Computed values

Li2ClF [P4/mmm]; LDA; volume 11.9 Å³/atom
rutile ruthenium oxide, ε_[001] = -1%, uniaxial; r2SCAN; volume 10.4 Å³/atom; vs experiment: unstrained RuO2 (P42/mnm): volume 10.46 Å³/atom (diffraction)
Sn2GeSi [P-4m2], (001)-plane biaxial strain: +3.6%; PBE; volume 30.0 Å³/atom
wurtzite GaN [P63mc], -2% biaxial strain in the (0001) plane; PBE; volume 11.8 Å³/atom; vs experiment: unstrained GaN (P63mc): volume 11.52 Å³/atom (diffraction)
B1 lead monotelluride, (001)-plane biaxial strain: +0.5%; PBE; volume 35.7 Å³/atom; vs experiment: unstrained PbTe (Fm-3m): volume 33.61 Å³/atom (298 K, diffraction)
KMnGa2As [P4/nmm]; PBE; volume 21.8 Å³/atom
Ta2V3B4 [P-6m2]; r2SCAN; volume 10.5 Å³/atom
B1 hafnium(III) nitride; LDA; volume 11.1 Å³/atom; vs experiment: volume 11.53 Å³/atom (diffraction)